Computed values

Ni2O8SrV2 [I41cd, No. 110] | r2SCAN+U | hole effective mass in the ab plane 15 m0 | hole effective mass along the c axis 16 m0
C17H16ClCuN3O2 [P21, No. 4] | r2SCAN+rVV10 | effective mass of holes in the b direction 11 m0 | mh* along a 42 m0
2H-tungsten diselenide | r2SCAN+rVV10 | hole effective mass in the ab plane 0.77 m0 | hole effective mass along the c axis 0.96 m0 [observed: WSe2 (1H monolayer, P63/mmc): hole mass 0.4 m_e (monolayer, doped, scanning SET compressibility), hole mass 0.42 m_e (monolayer, doped, scanning SET compressibility)]
CsLi7O14P4 [P-1, No. 2] | r2SCAN meta-GGA | hole effective mass at 21° from the normal to the bc plane 10 m0 | hole mass mh at 13 degrees from [110] 19 m0
CoIn(BO3)2 [R-3] | r2SCAN+U | hole effective mass in the ab plane 3.5 m0 | hole effective mass along the c axis 1.6 m0
PbC2O4·2H2O [Pnma] | r2SCAN+rVV10 | effective mass of holes in the b direction 1.1 m0 | hole effective mass along the c axis 3.1 m0 | mh* along a 8.5 m0
KGe (potassium germanide) [I41/acd, No. 142] | r2SCAN meta-GGA | hole effective mass in the ab plane 0.90 m0 | hole effective mass along the c axis 0.95 m0
BiIrO8Y2 [Cmmm, No. 65] | r2SCAN meta-GGA | mh* along a 3.2 m0 | effective mass of holes in the b direction 6.6 m0 | hole effective mass along the c axis 37 m0
3c-Fe7Se8 | r2SCAN meta-GGA | hole effective mass in the ab plane 3.3 m0 | hole effective mass along the c axis 1.6 m0
C26H36Cd2N2Se6 [P-1, No. 2] | r2SCAN+rVV10 | hole mass mh at 2 degrees from [01−1] 1.7 m0 | valence-band hole effective mass at an angle of 4° to a 13 m0
Al2GaSb3 [Cc, No. 9] | r2SCAN+rVV10 | effective mass of holes in the b direction 0.33 m0 | valence-band hole effective mass at an angle of 14° to a 0.36 m0 | hole effective mass mh* at 14° from the (001) normal 0.42 m0
La3ScSe6 [Cmc21] | r2SCAN+rVV10 | hole effective mass along the c axis 1.1 m0 | mh* along a 3.5 m0 | effective mass of holes in the b direction 11 m0
HoI6Tl3 [C2, No. 5] | r2SCAN+rVV10 | effective mass of holes in the b direction 0.48 m0 | hole effective mass at 2° from the normal to the bc plane 0.59 m0 | valence-band hole effective mass at an angle of 2° to c 1.4 m0
Fe2HfO6Sn [P1, No. 1] | r2SCAN+U | hole mass mh at 9 degrees from [1−1−1] 14 m0 | hole mass mh at 16 degrees from [1−11] 16 m0
I7PoTa3 [P3m1, No. 156] | r2SCAN+rVV10 | hole effective mass in the ab plane 6.3 m0 | hole effective mass along the c axis 2.5 m0
AuCl6I [P-1, No. 2] | r2SCAN+rVV10 | hole mass mh at 20 degrees from [1−1−1] 1.4 m0 | hole mass mh at 13 degrees from [11−1] 2.9 m0 | hole mass mh at 22 degrees from [101] 3.8 m0